We ran r2SCAN on I-type YbIr2Si2 and found that its calculated band-gap energy is 0.00 eV.
We ran BEEF-vdW on a sheet of NpO2F2 (two layers, parallel, O over O) and found that its calculated band-gap energy is 0.25 eV.
We ran HSE06 on Ba2GaNpO6 (space group Fm-3m) and found that its calculated band-gap energy is 2.54 eV.
When perovskite RbCaH3 (under biaxial strain of +2.4% in the (001) plane) is calculated with HSE03, the calculated band-gap energy is 4.20 eV.
We ran HSE06 on orthorhombic LiInSe2 and found that its calculated band-gap energy is 2.66 eV. As measured, it has a band gap of 2.8 eV (295 K, optical absorption).
We ran DD-PBE0 on Ba3SiS4O (space group R3m) (at 1.5 GPa) and found that its calculated band-gap energy is 4.48 eV.
We ran HSEsol on Sc4PdAu3Ag4 (space group Imm2) and found that its calculated band-gap energy is 0.00 eV.
We ran HSE06 on SnWS4 (space group P-4m2) and found that its calculated band-gap energy is 0.00 eV.
When SnHf2S2Se4 (space group C2) is calculated with r²SCAN+rVV10, the calculated band-gap energy is 0.39 eV.
We ran DD-r²SCANH with spin-orbit coupling on ScTaO4 (space group I4_1md) and found that its calculated band-gap energy is 5.50 eV.
When Na2In2Sb7As (space group P2_1/m) is calculated with HSE06, the calculated band-gap energy is 0.76 eV.
When Pr2SeS2 (space group Pnma) is calculated with HSE06 (remark: 4f levels left out), the calculated band-gap energy is 1.25 eV.
We ran r2SCAN on Fe2RhPd5 (space group Pbam) and found that its calculated band-gap energy is 0.00 eV.
We ran r2SCAN on Cu2MgCl4 (space group C2) and found that its calculated band-gap energy is 2.14 eV.
We ran HISS on Cd4Zn3S5Te2 (space group R3m) and found that its calculated band-gap energy is 0.85 eV.
When Mg2PtCu3 (space group R-3m) is calculated with HSE06, the calculated band-gap energy is 0.00 eV.
When MgZn5O6 (space group P-3m1) is calculated with r²SCAN+D4, the calculated band-gap energy is 2.01 eV.
When Ba2Sc3Sn2O2 (space group I4/mmm) is calculated with r2SCAN, the calculated band-gap energy is 0.00 eV.
We ran r2SCAN on ordered Ba0.5Sr1.5Pb (space group Pmc2_1) and found that its calculated band-gap energy is 0.39 eV.
We ran r2SCAN on YBi2O4I (space group P4/mmm) and found that its calculated band-gap energy is 1.76 eV.
We ran HSE06+D3 on NaInO2 (space group R-3m) and found that its calculated band-gap energy is 3.80 eV. In the lab, it shows a band gap of 3.85 eV (powder, diffuse reflectance).
When Rb2PdSe2 (space group Immm) is calculated with HSE06, the calculated band-gap energy is 1.82 eV.
When WRu3N4 (space group Pmm2) is calculated with LDA, the calculated band-gap energy is 0.00 eV.
We ran PBEsol on ScPt2Ga (space group I-4m2) and found that its calculated band-gap energy is 0.00 eV.